Simulation summary

## YAgCuSn (space group F4̄3m, No. 216)
r2SCAN results
DOS within ~0.2 eV of EF: 0.302 states/eV per atom

## MgAu₂Al (space group Fm3̄m, No. 225)
PBEsol results
DOS within ~0.2 eV of EF: 0.266 states/eV per atom
average electron speed at the Fermi level: 12.93 10⁵ m/s
directionally averaged bare plasma frequency: 8.425 eV
direction-averaged resistivity scaling figure of merit (ρ0λ): 9.105 10⁻¹⁶ Ω m²

## TaWN2 (space group P3m1), (11-20) surface, 6.0 Å film
PBEsol results
remark: doubtful: the cells may differ in a second way, such as a distortion that only some of them made, so their differences needn't come from the stated change
DOS within ~0.2 eV of EF: 0.439 states/eV per atom

## Sc₅Ir₄Ga (space group P4/mmm, No. 123)
r2SCAN results
remark: doubtful
DOS within ~0.2 eV of EF: 0.264 states/eV per atom

## B20 MnSi (space group P2₁3, No. 198)
LDA results
DOS within ~0.2 eV of EF: 0.896 states/eV per atom
DOS spin polarization near EF: -14.46 %
maximum spin magnetic moment on a single atom: 0.763 μ_B
experiment: ordered moment 0.4 μB (cubic B20, for Mn, helimagnetic ordered state)

## CaTlO₃ (space group Pm3̄m, No. 221)
rMGGAC results
DOS within ~0.2 eV of EF: 0.200 states/eV per atom

## MnScSb₂ (space group P3̄m1, No. 164)
r2SCAN results
DOS within ~0.2 eV of EF: 0.447 states/eV per atom
average electron speed at the Fermi level: 5.179 10⁵ m/s
DOS spin polarization near EF: 65.61 %
G_Hill: 34.66 GPa
Hill Young's modulus EH: 87.78 GPa
C11: 94.47 GPa

## PdAu4Ag4 (space group I4/mmm)
r2SCAN+SOC results
DOS within ~0.2 eV of EF: 0.243 states/eV per atom

## MgHg3S2Se2 (space group R3m)
HSEsol results
DOS within ~0.2 eV of EF: 0.253 states/eV per atom

## hcp Ni (space group P6₃/mmc, No. 194)
LDA results
DOS within ~0.2 eV of EF: 1.922 states/eV per atom
DOS spin polarization near EF: -82.23 %
maximum spin magnetic moment on a single atom: 0.584 μ_B
experiment: Ni (Fm-3m): ordered moment 0.62 μB (for Ni, neutron scattering)

## VCrPt₆ (space group P4/mmm, No. 123), biaxially strained by +1.5% in the (001) plane
r2SCAN results
DOS within ~0.2 eV of EF: 0.983 states/eV per atom
DOS spin polarization near EF: 45.80 %
maximum spin magnetic moment on a single atom: 3.407 μ_B
average in-plane stress (tensile positive): 4.544 GPa

## PdNiCuSn (space group Pmmm)
r2SCAN-L results
DOS within ~0.2 eV of EF: 0.446 states/eV per atom
average electron speed at the Fermi level: 5.797 10⁵ m/s

## IrCoCu₂Al₆ (space group P3m1, No. 156)
LAK results
DOS within ~0.2 eV of EF: 0.229 states/eV per atom

## Y₄Au₃Cd (space group P4/mmm, No. 123), at the lattice parameters of Y₄Au₃Zn
PBEsol results
DOS within ~0.2 eV of EF: 0.696 states/eV per atom

## YNiB2 (space group Amm2), at 2 GPa
HISS results
DOS within ~0.2 eV of EF: 0.317 states/eV per atom
average electron speed at the Fermi level: 4.340 10⁵ m/s

## Li6LaSc (space group P4/mmm)
PBEsol results
DOS within ~0.2 eV of EF: 1.171 states/eV per atom

## SiSn (space group Cm, No. 8), under 1.5 GPa pressure
PBEsol results
DOS within ~0.2 eV of EF: 0.079 states/eV per atom

## Pd₃Sn (space group Pmmn, No. 59)
PBEsol results
DOS within ~0.2 eV of EF: 0.382 states/eV per atom

## ScRu2Co (space group P4/mmm)
PBEsol results
DOS within ~0.2 eV of EF: 1.420 states/eV per atom
average electron speed at the Fermi level: 3.134 10⁵ m/s
DOS spin polarization near EF: -14.29 %
maximum spin magnetic moment on a single atom: 0.458 μ_B

## In₅AsSb₄ (space group R3m, No. 160), biaxially strained by +3% in the (0001) plane
optB88-vdW results
DOS within ~0.2 eV of EF: 0.089 states/eV per atom
elastic strain energy: 14.75 meV per atom
average in-plane stress (tensile positive): 2.100 GPa

## GaB₃N₃As (space group P3m1, No. 156)
SCAN results
remark: doubtful: the cell isn't fully relaxed
DOS within ~0.2 eV of EF: 0.070 states/eV per atom

## Zr₄NiPtGe₂Si₂ (space group Cm, No. 8)
BEEF-vdW results
DOS within ~0.2 eV of EF: 0.499 states/eV per atom

## Mg₂Sc₂Ag₃ (space group R3̄m, No. 166), (0001) facet, 21.3 Å thin film
r2SCAN+SOC results
DOS within ~0.2 eV of EF: 0.608 states/eV per atom

## TiAl₅ (space group C2/m, No. 12)
WC results
DOS within ~0.2 eV of EF: 0.694 states/eV per atom